Computed values

CoSnSi in F-43m
functional: r²SCAN
volume: 15.9 Å³/atom

NaCa3Sb2H in Immm
functional: r²SCAN+rVV10
volume: 25.2 Å³/atom

Ti2CoPt2CuAl2 in P-4m2
functional: r²SCAN
volume: 14.1 Å³/atom

ScTi3Ga4 in Pmma
functional: r²SCAN
volume: 16.3 Å³/atom

Li2LaBiTe in R-3m
functional: r²SCAN+D4
volume: 30.0 Å³/atom

NbNiSn in P63/mmc
functional: r²SCAN
volume: 16.3 Å³/atom

Mg5O2(AsO4)2 in P-1
functional: r²SCAN+U
volume: 11.8 Å³/atom

laitakarite (Bi4Se3) in R-3m, +3% biaxial strain in the (0001) plane
functional: SevenNet-0+D3(BJ) (machine-learned potential)
volume: 30.3 Å³/atom
expt.: unstrained Bi4Se3 (R-3m): volume = 30.08 Å³/atom (diffraction)